Simulation summary

- γ-TiAl (space group P4/mmm): DFT-PBEsol volume 15.8 Å³ per atom
- WP (space group P-6m2): vdW-DF-C09 volume 14.5 Å³ per atom [measured: WP (Pnma): volume = 14.39 Å³/atom (diffraction)]
- EuGe2-type barium disilicide: PET-OMat-S (machine-learned potential) volume 25.7 Å³ per atom [measured: volume = 25.20 Å³/atom (diffraction)]
- K4CuO2I (space group Cmmm, No. 65): DFT-r2SCAN volume 25.9 Å³ per atom
- double perovskite Ba2MgTeO6: r²SCAN+D3 volume 13.3 Å³ per atom
- KLiI2 (space group P63/mmc): r²SCAN+rVV10 volume 34.3 Å³ per atom
- ordered Ta0.25Nb0.75P (space group C2, No. 5), +1.5% biaxial strain parallel to (001): r²SCAN+D3(BJ)-ATM volume 16.1 Å³ per atom
- TlI (space group Fm-3m): PET-OMAD-S (machine-learned potential) volume 40.6 Å³ per atom [measured: TlI (Pm-3m): volume = 36.99 Å³/atom (diffraction)]